r2SCAN+U run on Cr2O11Te4 (space group P21/c) finished: b-axis hole effective mass = 6.6 m0, hole eff. mass (3° from c) = 8.3 m0, hole effective mass at 3° from the normal to the bc plane = 44 m0
DFT (r2SCAN) run on Mn2Ru3Ga (space group Cmmm) finished: average QTAIM atomic volume of Mn = 10.0 Å^3, average QTAIM atomic volume of Ru = 16.4 Å^3, average QTAIM atomic volume of Ga = 11.1 Å^3
r2SCAN+rVV10 run on F-43m ZnSe(110) on R-3m Sr2NBr(10-14) finished: interface separation energy = 0.726 J/m², shortest film–substrate distance = 1.89 Å, interface dipole = 2.06 eV
r2SCAN+rVV10 run on Al2Bi3K3 (space group Cmcm) finished: formation energy = -0.4 eV/atom
r2SCAN + SOC run on CuS4ScZr (space group Imma) (remark: The undoped crystal's own electrons and holes change the coefficient by 10 μV/K or more up to 10¹⁹ per cm³ at 300 K, up to 10²⁰ at 600 K and up to 10²⁰ at 900 K, and the second set's often at heavier doping and lower temperature too. Those values, of which some even have their sign reversed, hang on the gap, and on giving electrons and holes the same relaxation time. r2SCAN usually makes a gap too narrow. HSE06 gives these bands a gap of 0.74 eV) finished: ratio of a-axis electrical conductivity to relaxation time at room temperature without doping = 0.16 ×10¹⁸ per Ω m s, ratio of a-axis electrical conductivity to relaxation time at 600 K without doping = 1.0 ×10¹⁸ per Ω m s, ratio of a-axis electrical conductivity to relaxation time at 900 K without doping = 2.7 ×10¹⁸ per Ω m s, undoped electrical conductivity over relaxation time along the b axis at room temperature = 0.26 ×10¹⁸ per Ω m s, undoped electrical conductivity over relaxation time along the b axis at 600 K = 1.5 ×10¹⁸ per Ω m s, undoped electrical conductivity over relaxation time along the b axis at 900 K = 3.6 ×10¹⁸ per Ω m s
DFT (r2SCAN) run on MnCrHf4Nb2N6 (space group P4mm) finished: formation energy = -1.4 eV/atom
r2SCAN with HSE06 band edges run on V2O5 (space group Cc), N on O's site, site 4a at 0.33 0.5 0.32 (remark: further charges may be stable) finished: unpaired electron number in the q = +3 state = 0.00, unpaired electron number in the q = +2 state = 1, unpaired electron number in the q = +1 state = 0.00, unpaired electron number in the q = -1 state = 0.00
DFT (PBEsol) run on Pt2Ta5Zr (space group P-4m2), lattice parameters set to TiTa5Pt2 values finished: theoretical electronic band gap = 0.0 eV
r2SCAN+U run on Fe2O5Te (space group P21/c), temp. 600 K finished: upper cut-off frequency enclosing 50% of the integrated spectral thermal conductivity κ(ω) for 100 nm grains = 59 1/cm, upper cut-off frequency enclosing 90% of the integrated spectral thermal conductivity κ(ω) for 100 nm grains = 249 1/cm
DFT (r2SCAN) run on La2O7Zr2 (space group C2/m) finished: bulk modulus divided by modulus of rigidity = 4.42, compressional wave velocity = 5.20 km/s, transverse speed of sound = 2.17 km/s, Debye velocity = 2.45 km/s, characteristic Debye temperature Θ = 277 K, theoretical minimum κL = 0.77 W/(m·K) [measured: La2O7Zr2 (Fd-3m): longitudinal speed of sound = 6.371 km/s (polycrystal, 98.75% dense, ultrasonic reflection), transverse speed of sound = 3.72 km/s (polycrystal, 98.75% dense, ultrasonic reflection), mean speed of sound = 4.126 km/s (polycrystal, 98.75% dense, ultrasonic reflection)]
r2SCAN+rVV10 run on monolayer TiS3 on Sn(100) finished: rigid work of separation = 0.429 J/m², interfacial separation d_int = 3.31 Å, WF of the contact = 4.20 eV, ΔE_vac on adding the sheet = 0.770 eV
an optimally tuned hybrid (PBE-based) run on La2Mo2O9 (space group P1) finished: tuned short-range Hartree–Fock exchange fraction = 22.6 %, spatial spread of the Wannier orbital on which the hybrid functional is tuned = 1.56 Å²
r2SCAN+rVV10 run on BaGaKTe3 (space group Cmcm) finished: Ba quadrupolar coupling constant CQ (absolute value) = 32.2 MHz, maximum barium nuclear quadrupole resonance (NQR) frequency = 17.3 MHz, electric field gradient Vzz at Ga = -8.09 ×10²¹ V/m², electric field gradient asymmetry η at the gallium nucleus = 0.41, Ga quadrupolar coupling constant CQ (absolute value) = 33.5 MHz, maximum gallium nuclear quadrupole resonance (NQR) frequency = 17.2 MHz
hybrid DFT (HSE06) run on ScNi4Pb (space group Cmmm) finished: formation energy = -0.1 eV/atom
DFT (r2SCAN) run on Ca2Rh (space group Fm-3m) finished: ⟨q_Bader⟩(Ca) = 1.21 e, ⟨q_Bader⟩(Rh) = -2.42 e
DFT (r2SCAN) run on BFeSi(11-1) surface (space group C2/m), top layer Si, then B finished: tensile surface stress τ averaged over in-plane directions = -0.7 N/m
DFT (PBEsol) run on Ca2Cu3Sb (space group R-3m), on the lattice of Ca2Pd3Sb finished: ρ0λ along c = 10.28 10⁻¹⁶ Ω m²
DFT (r2SCAN) run on Ga2GeSc (space group P4/mmm) finished: second-order elastic constant C11 = 130 GPa, second-order elastic constant C12 = 60.6 GPa, second-order elastic constant C13 = 62.6 GPa, second-order elastic constant C33 = 125 GPa, second-order elastic constant C44 = 32.8 GPa, second-order elastic constant C66 = 24.2 GPa
r2SCAN+U run on B5GdNiO10 (space group P21/c) finished: second-order elastic constant C11 = 230 GPa, second-order elastic constant C12 = 112 GPa, second-order elastic constant C13 = 138 GPa, second-order elastic constant C22 = 284 GPa, second-order elastic constant C23 = 126 GPa, second-order elastic constant C33 = 291 GPa
r2SCAN with HSE06 band edges run on Pb2ZrTiO6 (space group R3m), interstitial Ni (remark: further charges may be stable) finished: zero-phonon line for hole capture in charge state +1 = 2.15 eV, lattice reorganization energy λ (h⁺ capture, initial q = +1) = 1.03 eV, ⟨ħω⟩ (h⁺ capture, initial q = +1) = 55 meV, lower bound to the Huang-Rhys S factor for hole capture at a centre in charge state +1 = 18.9, ΔEb (classical, nonradiative hole capture, q = +1) = 0.30 eV, Eem (radiative h⁺ capture, initial charge +1) = 1.12 eV
hybrid DFT (HSE06) run on Mg3N2 (space group P-3m1), ε_biax = -3% in the (11-20) plane finished: volume = 11 Å³ per atom
DFT (r2SCAN) run on Ag2Mn2GeS6 (space group C2/m) finished: volume = 20 Å³ per atom
PET-OMat-S (machine-learned potential) run on Ca2LaLu (space group P4mm) finished: elastic tensor component C44 = 16.06 GPa, isotropic Poisson ratio (VRH) = 0.277, polycrystalline P-wave velocity = 2.973 km/s, polycrystalline transverse sound velocity = 1.650 km/s, Debye temperature from elastic wave velocities = 163.7 K
DFT (r2SCAN) run on Mn3Fe3(PO4)4 (space group P21) finished: formation energy = -2.1 eV/atom